DFT results

Q: What does DFT (r2SCAN) give for HfTiMoPt [F4̄3m]?
A: The volume is 16.6 Å³ per atom.

Task: estimate the DFT (r2SCAN) result for antifluorite sodium monosulfide [Fm3̄m].
Answer: volume 22.9 Å³ per atom
Experimentally, it has a volume of 23.39 Å³/atom (diffraction).

Task: estimate the DFT (PBEsol) result for Sc₂HfN₃ [Immm].
Answer: volume 11.2 Å³ per atom

Q: What does DFT (r2SCAN) give for Fe₆RhPd [Cmmm]?
A: The volume is 12.8 Å³ per atom.

Task: estimate the DFT (r2SCAN) result for Rb₂Ni₂PdS₄ [Fmmm].
Answer: volume 23.1 Å³ per atom

Q: What does DFT (r2SCAN) give for CuAl₅O₈ [P4₃32]?
A: The volume is 9.2 Å³ per atom.

Task: estimate the OFR2 result for θ-TaN [P-6m2].
Answer: volume 10.7 Å³ per atom
Experiment gives it a volume of 10.78 Å³/atom (diffraction).

Q: What does EAM (force field) give for alpha2-trititanium aluminide?
A: The volume is 17.8 Å³ per atom.
In the lab, it shows a volume of 16.72 Å³/atom (300 K, diffraction).

Task: estimate the MACE-MPA-0 (machine-learned potential) result for RbSeO₄ [P1̄].
Answer: volume 19.8 Å³ per atom

Q: What does DFT (PBEsol) give for MgSn₂O₃ [P3m1]?
A: The volume is 17.2 Å³ per atom.

Q: What does hybrid DFT (HSE06) give for HfPtMn [I4mm]?
A: The volume is 17.5 Å³ per atom.

Task: estimate the DFT (r2SCAN) result for Sc₂ZrN₃ [Immm].
Answer: volume 11.6 Å³ per atom

Q: What does DFT (r2SCAN) give for L12 TaCo₃?
A: The volume is 11.8 Å³ per atom.
Experimentally, TaCo3 (Pm-3m) has a volume of 12.36 Å³/atom (diffraction).

Q: What does DFT (PBEsol) give for palmierite-type barium orthovanadate (ε_biax = +2% in the (0001) plane)?
A: The volume is 15.9 Å³ per atom.
Measurements on unstrained Ba3V2O8 (R-3m) find a volume of 15.79 Å³/atom (diffraction).

Q: What does GAM give for Fe₂Co₃Ni [P4mm]?
A: The volume is 11.5 Å³ per atom.

Q: What does PET-OMat-S (machine-learned potential) give for La₂NiZn [Amm2] (under an applied pressure of 3 GPa)?
A: The volume is 23.8 Å³ per atom.